Computed values

Crystal  Symmetry  Method  Result  experimental value
CsBiOF2  C2/m  DFT-r2SCAN  calculated minimum direct band gap 3.96 eV  -
ordered LiBr0.5Cl0.5  R-3m  DFT-HSE06  calculated minimum direct band gap 6.36 eV  -
Al2VBO6  Pnma  r2SCAN+U  calculated minimum direct band gap 1.95 eV  -
Li2BaTe2  P-3m1  DFT-HSE06  calculated minimum direct band gap 3.35 eV  -
ZnMn2O3  I-4m2  DFT-r2SCAN  calculated minimum direct band gap 0.46 eV  -
Ce(HPO3)2  P-3m1  DFT-HSE06  calculated minimum direct band gap 3.24 eV  -
KNaCaSn  P-3m1  DFT-HSE06  calculated minimum direct band gap 0.26 eV  -
Ba2Bi2O5  Pbam  DFT-HSE06  calculated minimum direct band gap 1.74 eV  -
BaCa3Te4  R-3m  DFT-HSE06  calculated minimum direct band gap 3.02 eV  -
Mg3Fe2O4(OH)4  P-3m1  HSE06+D3  calculated minimum direct band gap 3.57 eV; calculated density 3.40 g/cm3  -
ZrSeCl2  Pnma  DFT-r2SCAN  calculated minimum direct band gap 2.05 eV  -
Na2CaCuH5  I4/mcm  DFT-r2SCAN  calculated minimum direct band gap 2.97 eV  -
antimony(III) sulfide (Sb2S3)  Fdd2  DFT-r2SCAN  calculated minimum direct band gap 2.26 eV  Sb2S3 (Pnma): smallest direct gap = 1.72 eV (single crystal, optical absorption)
zinc metavanadate (ZnV2O6)  C2  DFT-HSE06  calculated minimum direct band gap 4.65 eV  ZnV2O6 (C2/m): smallest direct gap = 2.6 eV (powder, diffuse reflectance)
chalcopyrite zinc silicon phosphide  I-42d  DFT-HSE06  calculated minimum direct band gap 1.97 eV  smallest direct gap = 2.96 eV (chalcopyrite, 298 K, at Gamma)
magnesium boron nitride (Mg3BN3)  Cmcm  DFT-r2SCAN  calculated minimum direct band gap 1.14 eV  -
Sb2O3  Pnma  DFT-r2SCAN  calculated minimum direct band gap 3.58 eV  Sb2O3 (orthorhombic, Pccn): optical gap = 3.3 eV
calcium orthotellurate (Ca3TeO6)  R3  DFT-PBEsol  calculated minimum direct band gap 3.67 eV  -
BaZrO2F2  Cmc2_1  DFT-r2SCAN  calculated minimum direct band gap 4.90 eV  -
RuO(PO4)  P4/n  DFT-r2SCAN  calculated minimum direct band gap 0.87 eV  -
Rb3AuPb4  Pmmn  DFT-HSE06  calculated minimum direct band gap 0.77 eV  -
Rb2BaTa2O7  I4/mmm  DFT-HSE06  calculated minimum direct band gap 3.94 eV  -
AgMoO2(AsO4)  P2_12_12_1  r2SCANh  calculated minimum direct band gap 2.77 eV; calculated density 5.00 g/cm3  -
Cd3PCl3  Pm-3m  DFT-HSE06  calculated minimum direct band gap 1.76 eV  -